Simulation summary

C<sub>8</sub>H<sub>12</sub>BiCu<sub>2</sub>I<sub>5</sub>N<sub>4</sub> (P-1) by r2SCAN shifted to the HSE06 gap+SOC → calculated onset above band gap 0.04 eV, onset of direct absorption at 10 per μm 2.39 eV, direct absorption at 589 nm 0.00 per μm, efficiency of an ideal solar cell 0.5 μm thick by direct absorption 15.4 %
Ti<sub>4</sub>Pt<sub>2</sub>In<sub>5</sub> (P2/m) by r²SCAN → net magnetic moment 0.00 μB/atom
CdZnTe2 (P3m1), In on Cd's site, in the growth that favours it most by r2SCAN+rVV10 with HSE06 band edges → formation energy with Fermi level in mid gap 0.16 eV
Cs<sub>2</sub>LiNp<sub>3</sub>O<sub>12</sub> (R-3m) by r²SCAN → field gradient Vzz (Cs) 1.29 ×10²¹ V/m², field gradient's asymmetry (Cs) 0.00, quadrupole coupling size (Cs) 0.107 MHz, highest NQR line (Cs) 0.023 MHz, field gradient Vzz (Li) 0.021 ×10²¹ V/m², field gradient's asymmetry (Li) 0.00
SrAuAs (P6<sub>3</sub>/mmc), (11-20) slab, 4.5 Å thick layer by PBEsol → surface electron affinity 3.06 eV
K<sub>2</sub>Hf(OH)<sub>6</sub> (R-3) by r2SCAN+rVV10 → field gradient Vzz (K) -1.43 ×10²¹ V/m², field gradient's asymmetry (K) 0.00, quadrupole coupling size (K) 2.08 MHz, highest NQR line (K) 1.04 MHz, field gradient Vzz (Hf) -6.18 ×10²¹ V/m², field gradient's asymmetry (Hf) 0.00
strontium plumbate (R-3), with the lattice vectors of BaPbO<sub>3</sub> by r2SCAN+rVV10 → calculated band gap 1.61 eV; vs observed: unstrained SrPbO3 (Pnma): band gap = 1.76 eV (optical)
NaIF (I4/mmm) by r²SCAN → lowest optical phonon at the zone centre (negative if imaginary) -113.3 cm⁻¹